La5Ni2Si [I4/mcm, tetragonal] by DFT-r2SCAN => closest Ni–Ni contact distance 2.74 Å, dNN(La–Ni) 2.96 Å, dNN(La–Si) 3.31 Å
amorphous hafnium aluminum oxynitride (Al/(Hf+Al) = 0.3, N/(N+O) = 0.5) by r²SCAN+rVV10 (remark: a learned potential made the glass) => glass-limit thermal conductivity at room temperature from Cahill's formula 1.0 W/m·K, Cahill–Pohl κ_min in the high-temperature limit 1.1 W/m·K, longitudinal elastic wave speed 5.24 km s⁻¹, transverse sound speed cT 2.80 km s⁻¹
Sr2Au [Pnnm] by BLYP => mean density of states in a window of roughly ±0.2 eV centred on EF 0.598 states/eV per atom
Cu2GeTe3 (101)/hexagonal MoTe2 (0001) contact by r²SCAN+rVV10 with HSE06 band edges (remark: this method failed a lab check: a barrier's change between two metals on one substrate) => Schottky barrier Φn 0.544 eV, Schottky barrier Φp 0.664 eV
RbCrP2O5S2 [C2, monoclinic] by DFT-r2SCAN => avg. Bader charge (Rb) 0.89 e, avg. Bader charge (Cr) 1.77 e, avg. Bader charge (P) 3.42 e, avg. Bader charge (O) -1.51 e, avg. Bader charge (S) -0.97 e
SrO2 [R-3, rhombohedral] by DFT-r2SCAN => average volume per atom 21 Å^3/atom; vs experimental value: SrO2 (I4/mmm): volume = 13.76 Å³/atom (diffraction)
Mo2S2SeTe [P3m1], -3% biaxial strain in the (0001) plane by r²SCAN+D3(BJ) => εzz (z normal to the (0001) plane) 1.292 %
Ca12As6N [R-3, rhombohedral] by r²SCAN+rVV10 => Bader volume averaged over Ca sites 16.8 Å3, Bader volume averaged over As sites 50.9 Å3, Bader volume averaged over N sites 28.6 Å3
Ra2Cu2O3 [C2/m, monoclinic] by DFT-r2SCAN => electron effective mass 0.83 m₀
Sr2PdPt [R3m, rhombohedral] by vdW-DF-cx => E_f -0.5 eV per atom
KSbIF3 [P-1, triclinic] by DFT-r2SCAN => r²SCAN bandgap excluding SOC 3.63 eV
Rb3TlRu2O8 [P-3m1, trigonal] by DFT-HSE06 => calculated direct band gap 2.43 eV
SmZn2 [Imma] by DFT-r2SCAN => modulus of rigidity 31.6 GPa, modulus of elasticity 81.2 GPa, negative ratio of transverse to axial strain 0.29, crystal density 7.59 g/cm^3, bulk modulus under hydrostatic loading 62.0 GPa, universal anisotropy index (5G_V/GR + KV/KR − 6) 0.54
dhcp Gd by DFT-r2SCAN => maximum spin moment within an atomic sphere 7.70 μB, average spin splitting in the highest 1 eV of occupied states 0.031 eV, average spin splitting in the lowest 1 eV of unoccupied states 0.031 eV, maximum spin polarisation of the current 0.0 %, stabilization energy of the best altermagnetic state over the best competing magnetic state 9.2 meV per magnetic atom; vs experimental value: Gd (phase not stated): ordered moment = 7 μB (for Gd, 4.2 K, neutron diffraction)
Hf2SbAs [Amm2, orthorhombic], O interstitial (O_i) by DFT-r2SCAN => interstitial oxygen binding energy 5.32 eV, relaxation volume of one O interstitial 5.4 Å3, total magnetic moment of the cell with one extra O atom relative to the pristine cell -1.82 μB
SrZrSi2O7 [P21/c, monoclinic] by r²SCAN+rVV10 => modulus of rigidity 54 GPa, modulus of elasticity 138 GPa